Calculations on I6RuZr (P31m, trigonal) with r²SCAN+rVV10 yield an energy above the hull (EAH) of 0.0 meV/atom, a cohesive energy E_c of 3.39 eV atom⁻¹, a ρ_calc of 5.50 g cm⁻³ and an energy of formation including the spin-orbit interaction of -0.700 eV atom⁻¹. Calculations on Ca2VH6 (Fm-3m) with r²SCAN yield an energy above the hull (EAH) of 4 meV/atom, a cohesive energy E_c of 3.08 eV atom⁻¹ and a ρ_calc of 2.35 g cm⁻³. With r²SCAN, we obtain for Pr2Ta3O8Se2 (Pnnm) (remark: 4f levels left out) an energy above the hull (EAH) of 0.0 meV/atom, a ρ_calc of 8.15 g cm⁻³ and an energy of formation including the spin-orbit interaction of -2.987 eV atom⁻¹. Calculations on BaBrKSe (P4/mmm, tetragonal) with r²SCAN+rVV10 yield an energy above the hull (EAH) of 54 meV/atom, a cohesive energy E_c of 3.97 eV atom⁻¹ and a ρ_calc of 3.92 g cm⁻³. Calculations on PaNbMoO6 (P-31c) with r²SCAN+U yield an energy above the hull (EAH) of 181 meV/atom, a ρ_calc of 7.36 g cm⁻³ and an energy of formation including the spin-orbit interaction of -2.905 eV atom⁻¹. With r²SCAN+U, we obtain for BaNp2O6Sr (Cmmm, orthorhombic) an energy above the hull (EAH) of 52 meV/atom and a ρ_calc of 7.90 g cm⁻³. Calculations on Br8CaMn3 (R-3m, rhombohedral) with r²SCAN+U+rVV10 yield an energy above the hull (EAH) of 12 meV/atom and a ρ_calc of 4.14 g cm⁻³. With r²SCAN, we obtain for H6KMnRb2 (Fm-3m, cubic) an energy above the hull (EAH) of 10 meV/atom, a cohesive energy E_c of 2.18 eV atom⁻¹ and a ρ_calc of 2.88 g cm⁻³. With r²SCAN, we obtain for moganite-type aluminium phosphate an energy above the hull (EAH) of 0.0 meV/atom, a cohesive energy E_c of 5.91 eV atom⁻¹ and a ρ_calc of 2.62 g cm⁻³. When AlPO4 (phase not stated) is measured, the density is 2.59 g/cm³ (298 K, hexagonal). With r²SCAN+U, we obtain for MgO6W2 (Pmn2_1, orthorhombic) (remark: One compound that might be among its lowest competing phases, W8O21 (from the Materials Project, space group Pbam, with 116 atoms in its primitive cell), went uncalculated, so the energy above the hull may be too low) an energy above the hull (EAH) of 133 meV/atom. With r²SCAN+rVV10, we obtain for BiCs5F2O4 (Amm2, orthorhombic) an energy above the hull (EAH) of 39 meV/atom, a cohesive energy E_c of 3.54 eV atom⁻¹, a ρ_calc of 5.07 g cm⁻³ and an energy of formation including the spin-orbit interaction of -1.879 eV atom⁻¹. With r²SCAN+rVV10, we obtain for Na2PTe3 (C2/m) an energy above the hull (EAH) of 46 meV/atom, a cohesive energy E_c of 2.76 eV atom⁻¹, a ρ_calc of 4.01 g cm⁻³ and an energy of formation including the spin-orbit interaction of -0.536 eV atom⁻¹.